compound	symmetry	theory	result
MnGeO4	Cmmm	a Pourbaix diagram (r2SCAN+U, with tabulated energies of ions and oxides)	maximum percentage of non-O, non-H atoms lost to dissolution or gas evolution at pH 0 from 1.23 to 1.8 V 100 %; volume of O-bearing solid corrosion products normalised to the parent volume where the parent is least stable in the 1.23 to 1.8 V window at pH 0 0.0; maximum aqueous decomposition free energy ΔG_pbx between 1.23 and 1.8 V at pH 0 0.12 eV atom⁻¹
MnNbO4	C2/m	a Pourbaix diagram (r2SCAN+U, with tabulated energies of ions and oxides)	maximum percentage of non-O, non-H atoms lost to dissolution or gas evolution at pH 0 from 1.23 to 1.8 V 50 %; maximum aqueous decomposition free energy ΔG_pbx between 1.23 and 1.8 V at pH 0 0.26 eV atom⁻¹